First-principles data

[DFT (r2SCAN)] Nb₂VMo₃ (P4/mmm): worst-axis resistivity scaling figure of merit ρ0 × λ = 8.22 ×10⁻¹⁶ Ω m²
[HISS] Cd₃Zn₂Te₅ (Cm), (010) slab, 8.9 Å film: surface electron affinity (EA) = 3.4 eV
[hybrid DFT (HSE06)] SrCaYBiO₆ (P-1), (010) slab, terminated by O over O and SrO, from the bulk band edges: surface ionisation energy = 7.3 eV
[DFT (r2SCAN)] Cu₄MnSi₂S₇ (C2): vibrational contribution to the free energy at 50 K = 44 meV atom⁻¹, vibrational contribution to the free energy at 100 K = 41 meV atom⁻¹, vibrational contribution to the free energy at 200 K = 25 meV atom⁻¹, vibrational contribution to the free energy at 298 K = 1 meV atom⁻¹, vibrational contribution to the free energy at 600 K = -115 meV atom⁻¹, vibrational contribution to the free energy at 1000 K = -328 meV atom⁻¹
[r2SCAN with independent particles and HSE06's gap, where absorption reaches 1 per μm] alpha-BaZn₂As₂, on the r2SCAN structure: calculated opt. band gap = 1.44 eV; vs experiment: BaZn2As2 (tetragonal ThCr2Si2-type (beta), I4/mmm): band gap 0.23 eV (ceramic, four-probe dc conductivity)
[r2SCAN+D4+SOC] RbNaZnS₂ (C2/c): average volume per atom = 25 Å3/atom
[SCAN] V₃Mo₃Si₂ (R32): near-Fermi-level density of states (DOS, window half-width ≈ 0.2 eV) = 0.391 states/eV per atom
[DFT-PBEsol] VPSe (Immm), +2.25% biaxial strain in the (001) plane: magnetic moment = 0.1 μB per atom
[r2SCAN with HSE06 band edges] crystalline Ru on amorphous Al2O3 (remark: a learned potential made the glass; doubtful): p-type barrier height = 3.816 eV
[DFT (r2SCAN)] MgRh₄Sn₂ (R-3m): Fermi-level density of states = 0.37 per eV per atom
[r2SCAN + spin-orbit coupling] K₃ScSi₂O₇ (P6₃/mmc), electrons as charge carriers: maximum power factor divided by relaxation time at room temperature = 3.2 ×10¹⁰ W/(m K² s), maximum power factor divided by relaxation time at 600 K = 8.8 ×10¹⁰ W/(m K² s)
[hybrid DFT (HSE06)] wurtzite GaN (P63mc), C on Ga's site: E(2+/+) - E_VBM = 0.16 eV, E_CBM - E(2+/+) = 3.04 eV
[DFT (r2SCAN)] Ba₂AgF₈ (Immm): rms vibrational amplitude of silver along a single axis at T = 298 K = 0.101 Å, rms vibrational amplitude of barium along a single axis at T = 298 K = 0.102 Å, rms vibrational amplitude of fluorine along a single axis at T = 298 K = 0.140 Å
[DFT (r2SCAN)] YCo2Ga2B (P4/mmm): average interband ε₂ between 800 and 2500 nm = 27
[rev-vdW-DF2] ZrS₂O₈ (C2/m): strong optical absorption onset E_onset at 10 μm⁻¹ = 4.211 eV, R at 589 nm = 9.856 %, refractive index at 589 nm = 1.915, extinction coefficient κ (λ = 589 nm) = 0.000, refractive index at 193 nm = 2.084, extinction coefficient κ (λ = 193 nm) = 0.325
[DFT (r2SCAN)] NdCuAl3 (I4mm): worst-axis resistivity scaling figure of merit ρ0 × λ = 22.9 ×10⁻¹⁶ Ω m²
[r2SCAN + spin-orbit coupling] TeSeO₄ (Cc), hole transport: maximum power factor divided by relaxation time at room temperature = 19 ×10¹⁰ W/(m K² s), maximum power factor divided by relaxation time at 600 K = 29 ×10¹⁰ W/(m K² s), maximum power factor divided by relaxation time at 900 K = 36 ×10¹⁰ W/(m K² s)
[r2SCAN with HSE06 band edges] Sr₇Hf(BO₃)₆ (R-3), native O interstitial (Oᵢ), in the growth that favours it most (remark: further charges may be stable): defect formation energy with EF halfway between the VBM and CBM = 1.07 eV
[hybrid DFT (HSE06)] Ti_Ni at the NiSi(100)/Si(111) interface, 1.3×10¹⁴ per cm² (remark: another sort of site lies lower; the contact is strongly strained; an idealized interface; the same calculation in r2SCAN failed its lab check): interfacial segregation energy relative to bulk NiSi = -0.61 eV
[r2SCANh] Ca₃MoO₆ (R-3): calculated energy gap = 3.8 eV
[r2SCAN+U+rVV10 shifted to the HSE06 gap] Rb₂MoCl₆ (R-3m): index of refraction at 589 nm for light polarized perpendicular to the c-axis = 2.04, index of refraction for c-polarized light (589 nm) = 2.00
[DFT (r2SCAN)] Ca3Au4In2Ga2 (P-3m1): CIELAB lightness L* = 80, CIELAB a* = 0.00, CIE b* = -4, metric chroma C*ab = 4
[DFT (r2SCAN)] Ag₂PbTiF₈ (P2/m): electron effective mass = 6.10 m0
[r2SCAN+rVV10] PdCrTe₄ (C2/m): modulus of the Cr atomic spin moment with SO coupling = 2.99 μ_B